First-principles data

Crystal & Space group & System & Theory & Remark & Result & measured \\
\hline
Ni$_8$PtB$_2$ & C2/m & - & r²SCAN & - & ΔH$_f$ -0.11 eV per atom & - \\
cubic CaGeO$_3$ perovskite & - & - & LDA & - & G$_{VRH}$ 134.3 GPa; Young's modulus (Voigt–Reuss–Hill average) 331.9 GPa; elastic tensor component C$_{11}$ 373.5 GPa; elastic tensor component C$_{12}$ 126.8 GPa; elastic tensor component C$_{44}$ 142.2 GPa; isotropic Poisson ratio (VRH) 0.235 & CaGeO3 (perovskite, Pnma): shear modulus 109 GPa (isotropic aggregate) \\
Ge$_5$Si$_2$C & Pm & - & LDA & - & DOS near E$_F$ (about ±0.4 eV) 0.127 states/eV per atom & - \\
Zr9C & P-3m1 & - & r²SCAN & - & density 6.36 g/cm³; energy above the lowest-energy combination of other phases 23 meV per atom; cohesive energy E$_c$ 6.08 eV per atom; electronic DOS g(E$_F$) 0.67 per eV per atom & - \\
LaNi$_6$Ga$_6$ & Immm & - & r²SCAN & - & Fermi-level density of states 0.53 per eV per atom & - \\
HfP$_2$S$_8$ & P$\bar{4}$n2 & - & r2SCAN+rVV10 & - & EFG tensor eigenvalue V$_{zz}$ for Hf -9.92 ×10²¹ V/m²; (V$_{xx}$ − V$_{yy}$)/V$_{zz}$ at the Hf site 0.15; size of the Hf NMR quadrupolar coupling C$_Q$ 808 MHz; frequency of the uppermost Hf NQR line 173 MHz; EFG tensor eigenvalue V$_{zz}$ for P -3.97 ×10²¹ V/m²; (V$_{xx}$ − V$_{yy}$)/V$_{zz}$ at the P site 0.62 & - \\
amorphous Si$_4$N$_2$O$_5$ & - & B-on-Si substitution (B$_{Si}$) & HSE06 & this method failed its lab check in oxides; a learned potential made the glass; HSE06 spreads holes too much in silica; the carrier often lies away from the defect & standard deviation over sites of the 0/-1 transition level above the valence band edge 0.50 eV & - \\
L12 TiPd$_3$ & - & +1.5% biaxial (111) strain at constant perpendicular cell length & MEAM (force field) & - & lowest q = 0 optical phonon frequency ν$_{opt}$ (minus sign if imaginary) 121.9 cm⁻¹ & - \\
2H-WS2 & P63/mmc & - & HSE06 & - & calculated E$_g$ (direct) 2.25 eV; calculated energy gap including spin-orbit interaction 1.52 eV; calculated SOC-corrected minimum direct gap 2.03 eV & smallest direct gap 2.0 eV (300 K, A exciton transition energy, exciton binding not added), band gap 1.4 eV (layered van der Waals crystal, 300 K, ionic liquid-gated ambipolar transistor transfer curves) \\
C$_{18}$H$_{13}$N$_3$ & P$\bar{1}$ & - & r2SCAN+rVV10 shifted to the HSE06 gap & - & principal refractive index at 589 nm (21° from a) 1.65; RI (λ = 589 nm, close to the ac-plane normal) 2.05; refractive index at 21° from [001] at a wavelength of 589 nm 2.37 & - \\
Pnma NiGe(101) on P6/mmm ThNi2(10-11) & - & - & r2SCAN+rVV10 & - & work of separation (WoS) 3.10 J/m²; shortest interfacial contact distance 2.37 angstrom; work function difference (NiGe minus ThNi$_2$) 1.33 eV & - \\
TiPt$_2$Cu & I4/mmm & - & HSE06 & - & compression modulus 226 GPa & - \\
NiMnV$_4$O$_{12}$ & C2 & - & r2SCAN+U and HSE06 & signs depend on the cell's orientation & piezoelectric stress coefficient e$_{14}$ -0.03 C m⁻²; piezoelectric stress coefficient e$_{16}$ 0.01 C m⁻²; piezoelectric stress coefficient e$_{21}$ 0.00 C m⁻²; piezoelectric stress coefficient e$_{22}$ 0.05 C m⁻²; piezoelectric stress coefficient e$_{23}$ 0.02 C m⁻²; piezoelectric stress coefficient e$_{25}$ -0.08 C m⁻² & - \\
Sc$_3$Ag$_2$ & I4/mmm & - & r²SCAN & - & real dielectric function ε$_1$(633 nm) -1.6; ε″(633 nm) 13 & - \\
Zn3InSi & P-1 & - & r²SCAN & - & total magnetic moment per atom 0.00 μB/atom & - \\
V$_6$Cr$_5$Ga & Immm & - & r2SCAN + spin-orbit coupling & - & magneto-crystalline anisotropy energy E$_{MCA}$ 0.00 meV per magnetic atom & - \\